First-principles data

Within DFT-PBEsol, ZrAuZn4 (P6/mmm) (+0.8% biaxial strain in the (11-20) plane) (remark: without LO-TO splitting) is found to have an ω_max(Γ) of 227 cm⁻¹.
Au4PdY (R3m) was studied in hybrid DFT (HSE06) (remark: without LO-TO splitting), where its ω_max(Γ) equals 248 cm⁻¹.
Within vdW-DF2, IrPSe (P213) (remark: without LO-TO splitting) is found to have an ω_max(Γ) of 374 cm⁻¹.
Within DFT (r2SCAN), MgCdHg3S5 (R3m) (-4.5% biaxial strain in the (10-10) plane) (remark: without LO-TO splitting) is found to have an ω_max(Γ) of 375 cm⁻¹.
CdRh2Zn3 (Cmmm) was studied in SevenNet-l3i5 (machine-learned potential) (remark: doubtful: it relaxed to a cell whose proportions differ from the given one's by over 8%; without LO-TO splitting), where its ω_max(Γ) equals 229 cm⁻¹.
Within SevenNet-0 (machine-learned potential), CuCd2InSe4 (Cm) (+1% biaxial strain in the (010) plane) (remark: without LO-TO splitting) is found to have an ω_max(Γ) of 182 cm⁻¹.
Co5Pd4Ni (P3m1) was studied in PET-OMat-S (machine-learned potential) (remark: without LO-TO splitting), where its ω_max(Γ) equals 286 cm⁻¹.
PdS2Se2W (C2/m) was studied in rVV10 (remark: without LO-TO splitting), where its ω_max(Γ) equals 331 cm⁻¹.
Within DFT (r2SCAN), BiF6La (Amm2) (remark: has imaginary modes; without LO-TO splitting) is found to have an ω_max(Γ) of 438 cm⁻¹.
Within PET-OMat-S (machine-learned potential), BrCl3Li4 (Pm-3m) (remark: without LO-TO splitting) is found to have an ω_max(Γ) of 276 cm⁻¹.
Within DFT (r2SCAN), Pt4Pd3Si (I4/mmm) (+1.12% shear strain between [110] and [001]) (remark: without LO-TO splitting) is found to have an ω_max(Γ) of 251 cm⁻¹.
cadmium pyrotantalate (Cd2Ta2O7) (Fd-3m) was studied in DFT (r2SCAN) (remark: without LO-TO splitting), where its ω_max(Γ) equals 921 cm⁻¹.
Al3CZr5 (P63/mcm) was studied in DFT (r2SCAN) (remark: without LO-TO splitting), where its ω_max(Γ) equals 657 cm⁻¹.
CdO4Zn3 (P-4m2) was studied in vdW-DF2 (remark: without LO-TO splitting), where its ω_max(Γ) equals 484 cm⁻¹.
Within DFT (r2SCAN), Bi14MoO24 (P1) (remark: without LO-TO splitting) is found to have an ω_max(Γ) of 899 cm⁻¹.
Ba3CrO9Ta2 (C2/m) was studied in r²SCAN+U (remark: without LO-TO splitting), where its ω_max(Γ) equals 816 cm⁻¹.
AsBO3Sr3 (P63/mmc) was studied in PET-OMAD-S+D3(BJ) (machine-learned potential) (remark: without LO-TO splitting), where its ω_max(Γ) equals 1246 cm⁻¹.
Within DFT (r2SCAN), Bi3Rb3SSe3Te2 (Cm) (keeping the K3Bi3Te2SSe3 lattice) (remark: without LO-TO splitting) is found to have an ω_max(Γ) of 208 cm⁻¹.
Within DFT (r2SCAN), MnMoV2 (F-43m) (remark: without LO-TO splitting) is found to have an ω_max(Γ) of 310 cm⁻¹.
Within DFT (r2SCAN), Ca2F2Te (I4/mmm) (remark: without LO-TO splitting) is found to have an ω_max(Γ) of 322 cm⁻¹.
NiAs-type magnesium telluride (biaxially strained by +3% in the (11-20) plane, cell otherwise fixed) was studied in DFT (r2SCAN) (remark: without LO-TO splitting), where its ω_max(Γ) equals 287 cm⁻¹.
Within r²SCAN+rVV10, BiOSe2Y (P4/nmm) (remark: without LO-TO splitting) is found to have an ω_max(Γ) of 490 cm⁻¹.
N2TaTi (P31m) was studied in SevenNet-0 (machine-learned potential) (remark: without LO-TO splitting), where its ω_max(Γ) equals 616 cm⁻¹.
elemental sulfur (S) (C2/m) was studied in BEEF-vdW (remark: without LO-TO splitting), where its ω_max(Γ) equals 715 cm⁻¹. As measured, S (Fddd) has a highest zone-centre phonon of 476.8 cm⁻¹ (vibrational spectroscopy below 20 K).